Simulation summary

film of monoclinic As2Se3(010) on pyrochlore-type La2Zr2O7(110); r2SCAN+rVV10; work of separation 0.32 J/m^2; shortest distance across the interface 2.62 angstrom; interface dipole (ID) 0.36 eV
ordered ZnSn0.5Si0.5As2 (I-4); r2SCAN+rVV10; B0 71 GPa
TbPdZn (P-62m); r2SCAN meta-GGA; hyperbolic window width 0.00 eV; mean imaginary part of the interband dielectric function from 800 to 2500 nm 45
Mo(110) deposited on C40-structured TaSi2(11−21); r2SCAN+rVV10; interlayer distance at the interface 1.86 angstrom
yttrium tantalate (YTaO4) (P21/c); r2SCAN meta-GGA; bulk/shear modulus ratio 2.07; longitudinal elastic wave velocity (vl) 6.70 km s⁻¹; vt 3.63 km s⁻¹; Debye sound velocity vD 4.05 km s⁻¹; θD 512 K; lower limit of lattice thermal conductivity 1.4 W/m·K; vs expt.: YTaO4 (C2/c): mean speed of sound 2.948 km/s (polycrystal, ultrasonic pulse echo)
ordered AgGa0.5Al0.5Se2 (I-4), substitutional magnesium on the aluminum site (Mg(Al)), in the growth that favours it most; r2SCAN+rVV10 with HSE06 band edges (remark: further charges may be stable); defect formation energy at mid-gap 0.31 eV
NbV2Mo (F-43m); r2SCAN meta-GGA; ρ(300 K) 18.6 μΩ cm
La3Ga2Ge3 (Cmcm); r2SCAN meta-GGA; calculated energy gap 0.00 eV